Calculated properties

Compound	Symmetry	Case	expt.	Theory	Remark	Result
C2N2	Pbca	at 2 GPa	C2N2 (Pbca): refractive index 1.462 (film, at 670 nm, 100 K, two-laser interferometry)	HSE06+BSE	-	binding energy of the first direct exciton 2.941 eV; optical gap (lowest bright exciton) 4.163 eV; index of refraction at 589 nm (excitons included) 1.742
PbO	Cmce	-	-	r2SCAN+rVV10	-	monolayer electron affinity 2.16 eV; layer thickness between outermost atomic planes 2.77 Å; bulk layer spacing d 6.03 Å; minimum interatomic separation between neighbouring layers 3.85 Å
CsBiHgTe3	Cmcm	-	-	r2SCAN+rVV10 shifted to the HSE06 gap	-	index of refraction along a at a wavelength of 589 nm 4.42; refractive index at 589 nm for light polarized along b 3.55; RI at 589 nm (along c) 4.53
galena (PbS)	-	-	band gap 0.42 eV (NaCl type)	vdW-DF3-opt2	-	computed bandgap energy 0.37 eV
BaSn2Ge2	I4/mmm	-	-	r²SCAN	-	main component Vzz of the EFG tensor at Ba -2.40 ×10²¹ V/m²; ηQ(Ba) 0.00; Ba quadrupolar coupling magnitude 13.7 MHz; frequency of the uppermost Ba NQR line 6.86 MHz; main component Vzz of the EFG tensor at Sn -11.5 ×10²¹ V/m²; ηQ(Sn) 0.00
Co2Al	Cmmm	-	-	r²SCAN	-	C44 151 GPa; C55 153 GPa; C66 70.7 GPa
CsKH2	R3m	-	-	SevenNet-0 (machine-learned potential)	-	lowest Γ-point phonon frequency excluding acoustic modes (imaginary reported as negative) 52.91 cm^-1
InGaS3	Cmc21	-2% uniaxial strain along [100]	-	MACE-MPA-0+D3(BJ) (machine-learned potential)	without LO-TO splitting	highest Γ-point phonon frequency 372 cm^-1
Ir2NiPtCu6	Pm	-	-	PET-OMat-S (machine-learned potential)	-	heat of formation 0.00 eV atom⁻¹
ZrTi2C	C2/m	-	-	HSE	-	density of states within about 0.4 eV of the Fermi energy 0.604 states/eV per atom; maximum zone-centre vibrational frequency of the computational cell 629.5 cm^-1
antiperovskite Sr3SnO	Pm-3m	+0.8% uniaxial strain along [001]	-	MACE-MPA-0+D3(BJ) (machine-learned potential)	-	lowest Γ-point phonon frequency excluding acoustic modes (imaginary reported as negative) 77.73 cm^-1
In3CrCl6	R-3c	-	-	r2SCAN+U+rVV10	-	Cr quadrupolar coupling magnitude 0.108 MHz; frequency of the uppermost Cr NQR line 0.054 MHz; main component Vzz of the EFG tensor at Cl 10.2 ×10²¹ V/m²; ηQ(Cl) 0.31; Cl quadrupolar coupling magnitude 20.2 MHz; frequency of the uppermost Cl NQR line 10.3 MHz
BaSrTe2	R-3m	conduction-band electrons	-	HSE06+SOC	-	Seebeck coefficient α for a doping density of 1e+18/cm³ at 600 K -572 μV/K; Seebeck coefficient α for a doping density of 1e+19/cm³ at 600 K -375 μV/K; Seebeck coefficient α for a doping density of 1e+20/cm³ at 600 K -187 μV/K; Seebeck coefficient α for a doping density of 1e+21/cm³ at 600 K -58 μV/K
Mo4Fe4GeSi3	Pmn2_1	-	-	r²SCAN	-	total magnetic moment per atom 0.00 μ_B/atom
SrScO	P2/c	-	-	r²SCAN	-	heat of formation -2.10 eV atom⁻¹
La2Rh12Si7	P-6	-	-	r²SCAN	-	bare Drude plasma energy 2.20 eV; lowest unscreened intraband plasma energy over electric-field directions 1.65 eV; energy of the lowest-lying plasmon 16.88 eV; plasmonic quality factor −ε1/ε2 at 633 nm 0.03; solar absorptance of an opaque sample 42 %; visible light transmittance of a 10 nm film 22 %
MnRh2In	P4/mmm	-	-	rMS-RPBEl	-	total magnetic moment per atom 1.14 μ_B/atom
CeGa3(BO3)4	R32	-	-	HSE	-	maximum absolute site-projected moment within Ce spheres 0.94 μ_B
Ba3YPtRuO9	C2/m	-	-	r²SCAN	-	energy separation to the next valence band of the same spin 0.00 eV
Y2FeZnC	P4/mmm	-	-	r²SCAN	-	average QTAIM charge of Y 1.64 e; average QTAIM charge of Fe -0.11 e; average QTAIM charge of Zn -1.31 e; average QTAIM charge of C -1.86 e
Ti3Mg2	R-3m	-	-	DFT-LDA	-	density of states within about 0.2 eV of the Fermi energy 1.541 states/eV per atom; spin polarization near the Fermi level 1.02 %; largest atomic spin magnetic moment 0.496 μ_B
Pr3GeO5(PO4)	P21/c	-	-	r²SCAN	-	number of electrons in occupied 5d states per Pr atom 1.1; band center ε_5d − E_VBM of occupied Pr states -2.29 eV; number of electrons in occupied 4s states per Ge atom 0.6; band center ε_4s − E_VBM of occupied Ge states -6.09 eV; number of electrons in occupied 4p states per Ge atom 1.0; band center ε_4p − E_VBM of occupied Ge states -3.29 eV
CoPd3Ni4	I4/mmm	-	-	PBEsol+DMFT	-	maximum dynamically screened moment of a d shell in the paramagnetic state 1.725 μ_B; maximum equal-time d-shell moment 1.924 μ_B
SbPSe	Immm	-	-	BEEF-vdW	-	heat of formation 0.20 eV atom⁻¹